compound	symmetry	system	theory	remark	result	lab value
inverse perovskite Sr3SnO	-	CB electrons	r2SCAN + spin-orbit coupling	The undoped crystal's own electrons and holes change the coefficient by 10 μV/K or more up to 10¹⁹ per cm³ at 300 K, up to 10¹⁹ at 600 K and up to 10²⁰ at 900 K, and the second set's often at heavier doping and lower temperature too. Those values, of which some even have their sign reversed, hang on the gap, and on giving electrons and holes the same relaxation time. r2SCAN usually makes a gap too narrow. HSE06 gives these bands no gap	Seebeck coefficient at 300 K and a carrier concentration of 1e+18 cm⁻³ -67 uV/K; Seebeck coefficient at 300 K and a carrier concentration of 1e+19 cm⁻³ -120 uV/K; Seebeck coefficient at 300 K and a carrier concentration of 1e+20 cm⁻³ -51 uV/K	-
hexagonal ZrNiSn	P6_3mc	-	MACE-MPA-0 (machine-learned potential)	-	cell volume per atom 18.6 Å³ per atom	ZrNiSn (F-43m): volume 19.04 Å³/atom (diffraction)
monoclinic Mg2Se3O8	C2/c	for T = 300 K	r2SCAN	-	a-axis phonon thermal conductivity κ_ph 1.9 W/mK; lattice thermal conductivity along the b axis 1.4 W/mK; lattice part of the thermal conductivity along c 1.9 W/mK	-
monoclinic HfZrTa4Mo2C6	Pm	+0.75% biaxial strain parallel to (010)	r2SCAN	-	D(E) averaged from about 0.4 eV below to about 0.4 eV above E_F 0.264 states/eV per atom; strain energy 2.491 meV atom⁻¹; mean biaxial stress (tension positive) 4.239 GPa	-
rhombohedral K2PbTeO6	R3	-	HSE06	-	calculated bandgap energy 3.11 eV	-
trigonal SrCu2GeS4	P3_221	H interstitial, at the chemical potential limit most favorable to the defect	r2SCAN with HSE06 band edges	-	formation energy ΔE_f with the Fermi level at the center of the bandgap 1.53 eV	-
monoclinic ZrTe5	Cm	-	r2SCAN+rVV10	-	average Bader volume of Zr 14.7 Å^3; average Bader volume of Te 36.4 Å^3	-
Hf2Co3Si	P63/mmc	-	r2SCAN	-	cell volume per atom 13.3 Å³ per atom	-
monoclinic La4Pd10In21	C2/m	-	r2SCAN	-	imaginary part of the dielectric constant due to interband transitions at 3 eV 13; imaginary part of the dielectric constant due to interband transitions at 5 eV 6.6	-
cubic Ba2BiSbO6	Fm-3m	-	r2SCAN	-	magnetization M 0.00 μB/atom	-
orthorhombic Sr4AuZn3	Pmm2	-3% biaxial strain parallel to (001)	HSE06	-	calculated bandgap energy 0.00 eV	-
rhombohedral Sc2MgHfRh4	R-3m	-	r2SCAN	-	ΔE_f -0.98 eV per atom	-
trigonal ZrTe2 (0001) covered by oP10-CrB4 (001)	-	-	r2SCAN+rVV10	-	interfacial work of separation 0.94 J/m^2; shortest nearest-neighbor distance across the interface 2.40 angstrom; contact potential difference 0.00 eV	-
orthorhombic ZnSe2O5	Pbcn	Zn interstitial	r2SCAN with HSE06 band edges	further charges may be stable	zero-phonon transition energy for electron capture by the q = +2 defect 2.27 eV; classical barrier for electron capture by multiphonon emission at a center of charge +2 0.08 eV	-
monoclinic Rb2LiNp2S6	C2/m	-	r2SCAN+rVV10	-	energy above hull (E_hull) 82 meV atom⁻¹; cohesive energy of the solid 4.48 eV per atom; theoretical density 4.48 g/cc; formation energy E_f calculated with spin–orbit coupling (SOC) -1.622 eV per atom	-
tetragonal MgBeSe2	I-42d	CB electrons	r2SCAN + spin-orbit coupling	-	Seebeck coefficient at 600 K and a carrier concentration of 1e+18 cm⁻³ -464 uV/K; Seebeck coefficient at 600 K and a carrier concentration of 1e+19 cm⁻³ -270 uV/K; Seebeck coefficient at 600 K and a carrier concentration of 1e+20 cm⁻³ -108 uV/K	-
chalcopyrite CuAlTe2	-	temperature: 300	Boltzmann equation in r2SCAN+rVV10	-	lattice thermal conductivity (κ_xx + κ_yy + κ_zz)/3 at 300 K (r2SCAN, BTE) 11.03 W/mK; smallest principal value of the lattice thermal conductivity tensor at 300 K from the Boltzmann transport equation with r²SCAN 10.77 W/mK; κ_L,max/κ_L,min at 300 K (r2SCAN, BTE) 1.04; mean phonon Γ/ω at 300 K (r2SCAN BTE) 0.93 %; ratio of coherence conductivity κ_c to total lattice thermal conductivity κ_L at 300 K (BTE with the r2SCAN functional) 0.99 %	thermal conductivity 0.032 W/(cm K), or 3.2 W/(m K) (chalcopyrite)
monoclinic Sm2Te4O11	C2/c	-	r2SCAN	-	electron effective mass along a direction 14° from [001] 1.1 m0; electron effective mass m_e* along the b direction 3.0 m0; effective mass of conduction electrons along a direction inclined 14° to the reciprocal lattice vector a* 3.9 m0	-
hexagonal CsGdTe2	P6_3/mmc	-	HSE06	-	calculated bandgap energy 1.98 eV	-
V2AlC MAX phase	-	under uniaxial strain of -3% in the [11-20] direction	PBEsol	without LO-TO splitting	highest-frequency Γ mode without LO–TO splitting 750 1/cm	-
monoclinic Sc3Hf2TiN6	C2/m	-	r2SCAN	-	imaginary part of the dielectric constant due to interband transitions at 3 eV 2.5; imaginary part of the dielectric constant due to interband transitions at 5 eV 5.7	-
orthorhombic SiO2	C222_1	B incorporated on the Si sublattice	r2SCAN with HSE06 band edges	further charges may be stable	ε(−/0) − E_v 3.10 eV; E_c − ε(−/0) 4.38 eV	-
tetragonal NaAuF4	I4/mcm	CB electrons	HSE06 + spin-orbit coupling	-	Seebeck coefficient at 900 K and a carrier concentration of 1e+18 cm⁻³ -837 uV/K; Seebeck coefficient at 900 K and a carrier concentration of 1e+19 cm⁻³ -638 uV/K; Seebeck coefficient at 900 K and a carrier concentration of 1e+20 cm⁻³ -440 uV/K; Seebeck coefficient at 900 K and a carrier concentration of 1e+21 cm⁻³ -241 uV/K	-
orthorhombic HfMoGe	Pnma	(100)-oriented surface, film thickness 3.5 Å	SevenNet-0 (machine-learned potential)	-	surface energy per unit area 2.48 J/m^2	-
Ag5Au3	Amm2	-	EAM (force field)	without LO-TO splitting	highest-frequency Γ mode without LO–TO splitting 166 1/cm	-
Fm-3m Au(111) on P63/m Ba4Ta2O9(0001)	-	-	r2SCAN+rVV10	-	shortest nearest-neighbor distance across the interface 3.41 angstrom; dipole-induced potential shift at the interface 1.62 eV	-
SiO2-Li2O glass (molar ratio 83:17)	-	-	r2SCAN with HSE06's shift	a learned potential made the glass	calculated Tauc gap 6.991 eV; refractive index n at λ = 633 nm 1.526	-
monoclinic K2CaCl4	C2/m	-	MACE-MPA-0 (machine-learned potential)	-	cell volume per atom 29.9 Å³ per atom	-
Ag2Cu3O6	P-1	-	r2SCAN+DMFT at 600 K, paramagnetic	-	DMFT mass enhancement 1/Z 1.16; DMFT Sommerfeld coefficient C_el/T per formula unit 11.1 mJ/(mol K²); maximum DMFT instantaneous local moment √⟨m_z²⟩ 0.84 μB; largest long-lived local moment of the paramagnet along a single axis from dynamical mean-field theory 0.10 μB; calculated paramagnetic-phase band gap from dynamical mean-field theory 0.0 eV	-
NaAgNpSe3	Cmcm	-	r2SCAN+rVV10	-	electron DOS effective mass 2.9 m0; CB effective density of states at 300 K 1.3e+20 cm^-3; separation between the lowest conduction band and the next one of the same spin 0.02 eV; hole effective mass 3.3 m0; DOS effective mass m*_DOS (holes) 4.0 m0; VB effective density of states at 300 K 2e+20 cm^-3	-
tetragonal Fe2CoZn	P4/mmm	-	r2SCAN	-	volume-normalized absorption cross section of a small nanosphere in water (400–700 nm) 16 μm²/μm³; volume-normalized absorption cross section of a small nanosphere in water (700–1350 nm) 3.5 μm²/μm³	-
orthorhombic RbLaSiS4	Pnma	-	r2SCAN+rVV10	-	elastic constant C44 2.3 GPa; elastic constant C55 7.4 GPa; elastic constant C66 12.7 GPa	-